Computed values

Calculations on Sr$_{3}$Mg$_{8}$Zn$_{3}$ (Immm) with DFT (r2SCAN) yield a plasma energy of 4.02 eV, an rms band velocity at the Fermi level of 5.87 ×10⁵ m/s, a ρλ of 19.1 ×10⁻¹⁶ Ω m², a smallest intraband plasma frequency of 3.49 eV, a largest principal value of ω$_{p}$ of 4.30 eV and a resistivity scaling figure of merit ρλ for the best axis of 16.8 ×10⁻¹⁶ Ω m².
With DFT (r2SCAN), we obtain for Sr4Mg4SiGe3 (Pm) (remark: doubtful: the gap is so narrow that the bands may be inverted) a hole eff. mass (directional harmonic avg.) of 0.253 m₀.
Calculations on Amm2 BaTiO3(100) on Pnnm FeP2(101) with r2SCAN+rVV10 yield a minimum interfacial distance of 1.68 Å.
With r2SCAN+rVV10 with dielectric-dependent hybrid r2SCAN band edges, we obtain for the BP(110)/cubic GaN(110) heterointerface (remark: this method missed its lab check) a CBM of BP relative to GaN of 0.83 eV.
Calculations on Sr$_{5}$P$_{3}$H (P6$_{3}$/mcm) with r2SCAN+rVV10 yield a formation energy of -1.22 eV/atom.
With r2SCAN shifted to the HSE06 gap + SOC, we obtain for ZnBeTe2 (P3m1) a computed E$_{onset}$ − E$_{g}$ of 0.60 eV, a direct absorption onset at α = 10 μm⁻¹ of 3.78 eV, a direct absorption coefficient at 589 nm of 0.00 per μm and a η$_{max}$ of an ideal 0.5 μm thick solar cell (direct transitions only) of 6.3 %.
With DFT (r2SCAN), we obtain for Co$_{2}$Ni$_{5}$Pd (Pbam) a total magnetic moment per atom of 1.00 μ_B/atom.
With DFT (r2SCAN), we obtain for RhPdAgSn (F$\bar{4}$3m) an optical dielectric constant (real part, 633 nm) of -3.5 and an imaginary part of the relative permittivity at 633 nm of 14.
Calculations on the SrF$_{2}$(111)/Th$_{2}$N$_{2}$Te(101) interface with r2SCAN+rVV10 yield a work of separation W$_{sep}$ of 0.49 J/m^2, a minimum interfacial distance of 2.68 Å and a dipole potential step across the interface of -0.13 eV.
Calculations on C$_{4}$H$_{4}$N$_{2}$S$_{2}$ (P2$_{1}$/c) with r2SCAN+rVV10 yield a ρ$_{calc}$ of 1.66 g cm⁻³, a decomposition energy ΔE$_{d}$ (compound minus competing phases) of 154 meV atom⁻¹ and a cohesive energy of 4.70 eV/atom.
Calculations on MnAgF6 (P-1, no. 2) with r2SCAN+U yield a Curie temperature of 48 K, a T$_{MFA}$ of 79 K, a T$_{CW}$ of -49 K, an energy width of the spin-wave spectrum of 42 meV, a spin-wave stiffness constant D of 61 meV Å² and an exchange stiffness constant of 0.48 pJ/m.
With hybrid DFT (HSE06), we obtain for NaPtAuO4 (Imma) a computed minimum direct band gap of 0.90 eV, a computed band gap including spin-orbit coupling of 0.83 eV and a computed min. direct gap (incl. SOC) of 0.94 eV.
With PBEsol+DMFT, we obtain for Zr7TiC2N2 (Imm2) a max. long-lived d moment (PM state) of 0.110 μ_B, a max. instantaneous d moment of 1.551 μ_B and a mass enhancement m*/m of 1.031.
With r2SCAN and HSE06, we obtain for SrCaN$_{2}$ (C2/m) an optical permittivity ε$_{opt}$ of 5.51, an ionic contribution to the dielectric constant of 6.29, an index of refraction (n) of 2.35, a birefringence Δn of 0.288, a R (below E$_{g}$) of 0.162 and a high-frequency polarizability α$_{∞}$ of 11.4 Å³ per formula unit.
With r2SCAN+U, we obtain for MnPtIrO$_{6}$ (P$\bar{3}$1c) a D(E$_{F}$) with spin-orbit interaction of 0.22 per eV per atom.
Calculations on Al$_{2}$PAsO$_{8}$ (Cmmm) with DFT-PBEsol yield a minimum optical phonon frequency ω$_{min}$ at the Γ point (imaginary modes negative) of 176.7 cm-1, an ε$_{∞}$ (isotropic average) of 3.824 and a zero-frequency electronic refractive index (directional average) of 1.956.
Calculations on V6Mo2Mn (C2/m) with DFT (r2SCAN) yield a V$_{zz}$ at the Mo nucleus of -3.81 ×10²¹ V/m², an asymmetry parameter of the electric field gradient at Mo of 0.77, a magnitude of C$_{Q}$(Mo) of 2.03 MHz, a highest-frequency Mo NQR line of 0.557 MHz, a V$_{zz}$ at the Mn nucleus of 0.59 ×10²¹ V/m² and an asymmetry parameter of the electric field gradient at Mn of 0.02.
With r2SCAN with HSE06 band edges, we obtain for a C-for-As substitution (CAs) in pyrite-type PtAs$_{2}$ a (0/−1) charge transition level above the VBM of 0.00 eV and a (0/−1) charge transition level below the CBM of 0.60 eV.
With r2SCAN+U, we obtain for CuMnWO$_{6}$ (P4$_{2}$nm) a saturation magnetic polarisation J$_{s}$ of 0.25 T.
With DFT (LDA), we obtain for HgCl$_{2}$ (Fm$\bar{3}$m) (remark: doubtful: it includes the strain energy of another functional's geometry) a relative energy E$_{rel}$ (reference: Pnma structure) of 136.8 meV atom⁻¹.
With r2SCAN with HSE06 band edges, we obtain for a vacancy on the O sublattice (VO) in triclinic BiNbO$_{4}$ (Wyckoff position 2i (0.46, 0.17, 0.86)) a ZPL energy for hole capture by the 0 charge state of 2.54 eV, a reorganisation energy λ for hole capture by a centre of charge 0 of 0.94 eV, an average phonon energy for hole capture in charge state 0 of 44 meV, a classical hole capture barrier from the configuration coordinate diagram (initial charge 0) of 0.68 eV, a luminescence band maximum for radiative capture of a hole by the defect with charge 0 of 1.60 eV and a 300 K emission peak width (FWHM) for capture of a VBM hole by the 0 charge state of 0.58 eV.
With MS2, we obtain for Ru$_{2}$Si$_{3}$ (Pbcn) an a-axis length of 11.024 Å, a cell length b of 8.963 Å and a c-axis length of 5.521 Å. In the lab, Ru2Si3 (Pbcn) shows a = 10.991, b = 8.905, c = 5.495 Å (diffraction, on the paper's own axes).
With DFT (r2SCAN), we obtain for La$_{4}$MgFe (F$\bar{4}$3m) (remark: metallic, and in good metals electrons carry most of the heat) a ratio of bulk to shear moduli (K/G) of 2.17, a speed of sound (longitudinal) of 2.87 km s⁻¹, a transverse sound velocity of 1.54 km s⁻¹, an average acoustic velocity of 1.72 km s⁻¹, a θ$_{Debye}$ of 163 K and a minimum lattice contribution to the thermal conductivity of 0.34 W/mK.
Calculations on FrTl5I6 (C2/m) with r2SCAN+rVV10 yield a formation energy relative to the convex hull of 39 meV atom⁻¹, a ρ$_{calc}$ of 6.23 g cm⁻³ and a ΔH$_{f}$ (incl. SOC) of -0.783 eV/atom.
With mBEEF, we obtain for MgSn$_{2}$O$_{3}$ (C2/m) ((001) biaxial strain, ε = -1%) a computed bandgap of 1.94 eV.
With r2SCAN shifted to the HSE06 gap, we obtain for YCsP4O12 (P2_1/c, no. 14) a zero-frequency electronic refractive index of 1.63, an optical permittivity ε$_{opt}$ of 2.65, an optical constant n at 589 nm of 1.64, a birefringence Δn at long wavelengths of 0.007, an optical anisotropy Δn (589 nm) of 0.008 and an Abbe number of 78.
With DFT (r2SCAN), we obtain for Pd$_{3}$PtCu (P2$_{1}$/m) a saturation magnetic polarisation J$_{s}$ of 0.22 T and a DOS spin polarization at E$_{F}$ of -61 %.
Calculations on the MgAl$_{2}$O$_{4}$(100)/ZnAl$_{2}$Se$_{4}$(100) interface with r2SCAN+rVV10 yield a minimum interfacial distance of 1.77 Å.
With MACE-MPA-0 (machine-learned potential), we obtain for a Ge-for-Mn substitution (GeMn) in Heusler MnCo$_{2}$Si (Fm$\bar{3}$m) (sublattice concentration 1/8) a substitutional energy of 0.58 eV.
With HSE06@PBE, we obtain for PbO (P4/nmm) a computed bandgap of 2.51 eV. When PbO (P4/nmm) is measured, the band gap is 1.9 eV (tetragonal, indirect).
With hybrid DFT (HSE06), we obtain for orthorhombic Ca$_{2}$Sn a computed minimum direct band gap of 0.39 eV. As measured, Ca2Sn (Pnma) has a band gap of 0.9 eV (298 K, from conductivity slope or optical absorption edge, not stated which).
Calculations on Ag$_{2}$GaSe$_{3}$ (Cc) with r2SCAN+rVV10 yield a computed bandgap of 0.00 eV.